DFT results

Formula	Symmetry	Case	Functional	Electronic specific-heat coefficient γ [mJ/(mol K²)]	observed
Ca2NiC2	P-3m1	-	PBEsol+DMFT	7.310	-
VAu	P4/mmm	+3% uniaxial strain along [001], other dimensions held	PBEsol+DMFT	12.346	-
V₆InSb	Pm-3	-	PBEsol+DMFT	40.808	-
ordered Nb₀.₇₅Ta₀.₂₅Mo	P4/mmm	-	PBEsol+DMFT	2.884	-
MgCo₅Ga₄	P4/mmm	(110) slab, thickness t = 4.1 Å	PBEsol+DMFT	136.3	-
CaNiC	P4₂/mmc	keeping the CaNiN lattice	PBEsol+DMFT	2.724	-
Co₂Cu₂Al₃	I4mm	-	PBEsol+DMFT	14.784	-
WIr₃Co₂	C2/m	(110) slab, thickness t = 5.1 Å	PBEsol+DMFT	59.562	-
NiSe2	Pbca	on the lattice of PdSe2	PBEsol+DMFT	9.219	unstrained NiSe2 (Pa-3): Sommerfeld coefficient = 8.49 mJ/(mol K²) (by heat capacity)
Nb₆Al₇	R-3m	-	PBEsol+DMFT	25.60	-
W3RuS4	P-1	-	PBEsol+DMFT	10.120	-
SmSc₂Pd₃	P4/mmm	-	PBEsol+DMFT	11.142	-
CaFePtSi₂	I-4m2	-	PBEsol+DMFT	6.415	-
CsVS₂	C2/c	(100) slab, thickness t = 10.2 Å	PBEsol+DMFT	31.620	-
CrWP₈	C2	-	PBEsol+DMFT	3.77	-
Ta₃MoN₂	P3m1	-	PBEsol+DMFT	7.782	-
V₃Nb₃Pt₂	Pmm2	-	PBEsol+DMFT	48.048	-
InAuNiSn	P3m1	+0.75% (11-20) biaxial strain	PBEsol+DMFT	5.836	-
ZnCo₂In	P4/mmm	-	PBEsol+DMFT	8.876	-
Sc₃Ag₃VS₈	R-3m	keeping the Sc₃Ag₃VSe₈ lattice	PBEsol+DMFT	79.50	-
HfFeAl₅	P4/mmm	-1.2% (110) biaxial strain	PBEsol+DMFT	7.686	-
Pd2Ni	Immm	(001) surface, 12.2 Å film	PBEsol+DMFT	27.798	-
Lu₂CuO₄	I4/mmm	keeping the La₂CuO₄ lattice	PBEsol+DMFT	3.766	-
MnCoB₂	Pmc2₁	at a pressure of 8 GPa	PBEsol+DMFT	15.332	-
Au₃Ni₄	C2/m	-	PBEsol+DMFT	87.01	-
Ba₂HfNbO₆	Fm-3m	+3% (111) biaxial strain	PBEsol+DMFT	13.33	-
Co2PtNi2	I4/mmm	(110) surface, 7.3 Å film	PBEsol+DMFT	115.60	-
VMoSe₂Te₂	P3m1	-	PBEsol+DMFT	19.626	-
Y₂Co₃RuGe₄	P-4m2	-	PBEsol+DMFT	30.43	-
Ta₈Co	I4/mmm	-1% (001) biaxial strain	PBEsol+DMFT	19.197	-
AgAuNiSn	P3m1	at 10 GPa	PBEsol+DMFT	3.928	-
NiAg₂Cu₄	R3m	-	PBEsol+DMFT	10.850	-